Calculated properties

hexagonal Y5Sc (space group P-62m) by r²SCAN → energy above hull (E_hull) 20 meV atom⁻¹, cohesive energy Ec 4.09 eV atom⁻¹, Fermi-level density of states 0.76 per eV per atom, bare linear specific-heat coefficient γb 10.80 mJ/(mol K²), D_calc 4.21 g/cm3
orthorhombic Ta3MnRu4 (space group Pmmm) by r²SCAN → energy above hull (E_hull) 5 meV atom⁻¹, cohesive energy Ec 6.96 eV atom⁻¹, Fermi-level density of states 0.40 per eV per atom, bare linear specific-heat coefficient γb 7.52 mJ/(mol K²), D_calc 13.59 g/cm3, heat of formation with spin-orbit effects included -0.432 eV atom⁻¹
Pd3Au (space group Cmmm) by PBEsol+DMFT → coefficient of the T-linear term in the electronic heat capacity 17.648 mJ/(mol K²)
hexagonal PbSe (space group P6_3/mmc) by GGA-PBEsol → linear CTE α_avg (300 K) 18.63 ×10⁻⁶ K⁻¹, α⊥c(300 K) 19.34 ×10⁻⁶ K⁻¹, αc at room temperature 17.21 ×10⁻⁶ K⁻¹, thermodynamic Grüneisen parameter γth at room temperature 2.013, constant-pressure heat capacity at room temperature 50.86 J/(mol K), third-law entropy at 298.15 K 103.80 J/(mol K) [measured: PbSe (Fm-3m): Grüneisen parameter 2 (powder, 298 K, thermodynamic), standard entropy 102.5 J/(mol K) (298 K); PbSe (NaCl type, Fm-3m): heat capacity 50.3 J/(mol K) (300 K); PbSe (cubic, Fm-3m): linear thermal expansion coefficient 19.4 10⁻⁶/K (300 K); PbSe (rock-salt, Fm-3m): linear thermal expansion coefficient 19.5 10⁻⁶/K (300 K)]
CaLaCo4P4 (space group P4/mmm), (101) surface, 7.1 Å film by PBEsol+DMFT → coefficient of the T-linear term in the electronic heat capacity 15.51 mJ/(mol K²)
orthorhombic LaNiC2 (space group Amm2) by r²SCAN → energy above hull (E_hull) 0.0 meV atom⁻¹, cohesive energy Ec 6.30 eV atom⁻¹, Fermi-level density of states 0.51 per eV per atom, bare linear specific-heat coefficient γb 4.76 mJ/(mol K²), D_calc 6.61 g/cm3 [measured: Sommerfeld coefficient 7.72 mJ/(mol K²) (from 3.5 to 20 K, from the heat capacity, on a polycrystal)]
Al0.5Si0.34B0.16O1.67 glass by r2SCAN+rVV10 (remark: a learned potential made the glass) → phonon contribution to the entropy at room temperature 1.65 k_B per atom, vibrational zero-point energy 102 meV atom⁻¹
potarite (PdHg) (space group P4/mmm) by r²SCAN → heat capacity at 50 K and constant volume 27.6 J/(mol K), heat capacity at 100 K and constant volume 42.0 J/(mol K), heat capacity at 200 K and constant volume 47.8 J/(mol K), heat capacity at 298 K and constant volume 48.8 J/(mol K), heat capacity at 600 K and constant volume 49.6 J/(mol K), heat capacity at 1000 K and constant volume 49.8 J/(mol K)
tetragonal Cu2BeSiTe4 (space group I-42m) by r2SCAN+rVV10 → heat capacity at 50 K and constant volume 67.2 J/(mol K), heat capacity at 100 K and constant volume 122.4 J/(mol K), heat capacity at 200 K and constant volume 168.0 J/(mol K), heat capacity at 298 K and constant volume 183.2 J/(mol K), heat capacity at 600 K and constant volume 195.2 J/(mol K), heat capacity at 1000 K and constant volume 197.6 J/(mol K)
tetragonal Ta5NbSi4 (space group P4/m) by PBEsol+DMFT → coefficient of the T-linear term in the electronic heat capacity 15.71 mJ/(mol K²)
VMoP2 (space group Pmm2), 3 + 3 superlattice by PBEsol+DMFT → coefficient of the T-linear term in the electronic heat capacity 6.492 mJ/(mol K²)
cubic TiNiZn3 (space group Pm-3m) by r²SCAN → energy above hull (E_hull) 19 meV atom⁻¹, cohesive energy Ec 3.02 eV atom⁻¹, Fermi-level density of states 0.39 per eV per atom, bare linear specific-heat coefficient γb 4.55 mJ/(mol K²), D_calc 7.36 g/cm3
tetragonal LaRuAsO (space group P4/nmm), (100) face, 8.2 Å thick by PBEsol+DMFT → coefficient of the T-linear term in the electronic heat capacity 3.852 mJ/(mol K²)
Al0.56Si0.3La0.14O1.65 glass by r2SCAN+rVV10 (remark: a learned potential made the glass) → phonon contribution to the entropy at room temperature 1.83 k_B per atom, vibrational zero-point energy 90.4 meV atom⁻¹
Al0.75Hf0.15Sr0.1O1.525 glass by r2SCAN+rVV10 (remark: a learned potential made the glass) → phonon contribution to the entropy at room temperature 1.89 k_B per atom, vibrational zero-point energy 83.4 meV atom⁻¹
cubic Ra2LaAsO6 (space group Fm-3m) by PBEsol, harmonic, at constant volume → vibrational heat capacity at 298 K from PBEsol harmonic phonon calculations 206 J/(mol K)